RbAlF4 in P-62m by r²SCAN+rVV10 → shear modulus 27 GPa, Young's modulus 67 GPa
CoPdZn2 in Fm-3m by GGA-PBEsol (remark: the magnetic order is undecided) → largest atomic moment 0.13 μB, magnetisation 0.02 T, size of the spin polarisation at Fermi level 27 %, lead of parallel spins over the best other order 0.0 meV per magnetic atom
WMoCr₂Rh₆ in P2₁/m by r²SCAN → largest atomic moment 2.69 μB, magnetisation 0.00 T, size of the spin polarisation at Fermi level 0.0 %, lead of parallel spins over the best other order -185 meV per magnetic atom
SrCaCu4O4 in I-4m2, no spin by r²SCAN → shear modulus 30 GPa, Young's modulus 81 GPa
ordered Ti₀.₅Zr₀.₅Ni in Fm-3m by GGA-PBEsol → lowest optical phonon at the zone centre (negative if imaginary) 43.41 cm⁻¹
B2 ZrPd in Pm-3m by r²SCAN → density 8.82 g/cm³, cohesive energy 5.47 eV/atom, states at Fermi level 1.08 per eV per atom
RbF·H₂O in Pnma by r²SCAN → formation energy -1.80 eV/atom
2H-SiC in P6₃mc by MEAM (force field) → volume 10.3 Å³/atom [experiment: volume 10.34 Å³/atom (diffraction)]
RuSbAs in Pmn2₁, neutral vacant As site (Va_As), -1% biaxial strain in the (010) plane of the ordered structure, 24-atom supercell, referenced to the pure elements by GGA-PBE → formation energy 3.31 eV
alpha-MgH2 in P42/mnm by HSE → computed least direct gap 5.80 eV
TlBiF6 in R-3 by HSE → computed band gap 3.93 eV
TiCoBi in F-43m by r²SCAN → formation energy -0.27 eV/atom
BaTaO3 in Pm-3m, element: O by PBEsol, harmonic → lowest optical phonon at Γ (negative if imaginary) by PBEsol 118 cm⁻¹, highest phonon at Γ without the LO shift by PBEsol 566 cm⁻¹, lowest phonon among the waves that double the cell (negative if imaginary) by PBEsol 88 cm⁻¹, most imaginary phonon (negative, or 0 if there is none) by PBEsol 0 cm⁻¹, top of the phonon spectrum by PBEsol 731 cm⁻¹, mean phonon frequency by PBEsol 305 cm⁻¹
HfZr₂SnO₈ in P-1 by GGA-PBEsol → hole mass (harmonic mean over directions) 1.832 m_e, energy of mixing from HfZr3O8 and HfSn3O8 in the C2/m structure 13.45 meV/atom
SrBPF₁₀ in P-62m by PBE0@PBE → computed band gap 10.52 eV
S₃O₄Cl₄ in P1 by HSE → computed least direct gap 3.71 eV
ScLuO3 in C2/m by MACE-MPA-0+D3(BJ) (machine-learned potential) → shear modulus (Hill average) 47.77 GPa, Young's modulus (Hill average) 129.4 GPa, Poisson's ratio (Hill average) 0.355, longitudinal speed of sound in a polycrystal 5.356 km/s, transverse speed of sound in a polycrystal 2.540 km/s, elastic Debye temperature 371.4 K
PaBO4 in I41/amd by r²SCAN → bulk modulus 219 GPa
delafossite AgInO₂ in R-3m, -0.5% biaxial strain parallel to (0001) by GGA-PBEsol (remark: doubtful: the gap is so narrow that the bands may be inverted) → hole mass (harmonic mean over directions) 0.835 m_e
ScGaAl₂N₄ in Pm by r²SCAN+D3(BJ) (remark: doubtful: it includes the strain energy of another functional's geometry) → formation energy -1.43 eV/atom
Hf3N2S in R-3m by r²SCAN → volume 13.4 Å³/atom
W₃Ti₂ in I4/mmm by GGA-PBEsol → density of states within about 0.2 eV of the Fermi level 1.157 states/eV per atom, Drude plasma energy (mean over directions) 5.290 eV, Drude plasma energy (in the basal plane) 5.754 eV, Drude plasma energy (along c) 4.209 eV, resistivity times mean free path, ρλ (mean over directions) 7.245 10⁻¹⁶ Ω m², resistivity times mean free path, ρλ (in the basal plane) 6.027 10⁻¹⁶ Ω m²
KLi₂Fe₆Ge₄ in P6/mmm by r²SCAN → density 5.51 g/cm³, cohesive energy 3.47 eV/atom, states at Fermi level 0.252 per eV per atom
Yb₄Bi₃ in I-43d by r²SCAN+rVV10 → computed band gap 0.00 eV
BaMgSn₂S₆ in P1 by r²SCAN+rVV10 → density 3.78 g/cm³, energy above competing phases 83 meV/atom, cohesive energy 4.04 eV/atom
CuAu-ordered GaAlAs2 in P-4m2 by r²SCAN → electronic permittivity 9.66
Zr3Ti2Ge3C in P63/mcm by r²SCAN → density 6.77 g/cm³, energy above competing phases -10 meV/atom, cohesive energy 6.02 eV/atom, states at Fermi level 0.61 per eV per atom
α-ZrNBr, in the unit cell of ZrNI by rVV10 → computed smallest direct gap 1.792 eV
fluorite-type SrF₂, +0.75% biaxial strain parallel to (110) by vdW-DF-cx → electron effective mass 0.50 m_e
La4O5Te in P-3m1 by a calculation of effective masses (r²SCAN on HSE06's structure, without spin-orbit coupling) (remark: or more) → hole mass in the heaviest direction 50 mₑ
CsZnPS₄ in I-4 by r²SCAN+rVV10 → volume 26.8 Å³/atom
ScHfTe₂ in P6₃/mmc by r²SCAN → magnetic moment 0.00 μB/atom